First-principles data

- LuNiC₂ (space group Amm2, #38): HSEsol Debye temperature (ΘD) 523 K; vs measured: LuNiC2 (monoclinic CDW superstructure, Cm): Debye temperature = 500 K (single crystal, calorimetric, low temperature specific heat)
- hexagonal palladium silicide: HSEsol Debye temperature (ΘD) 350 K; vs measured: Debye temperature = 337 K (calorimetric, low-temperature specific heat)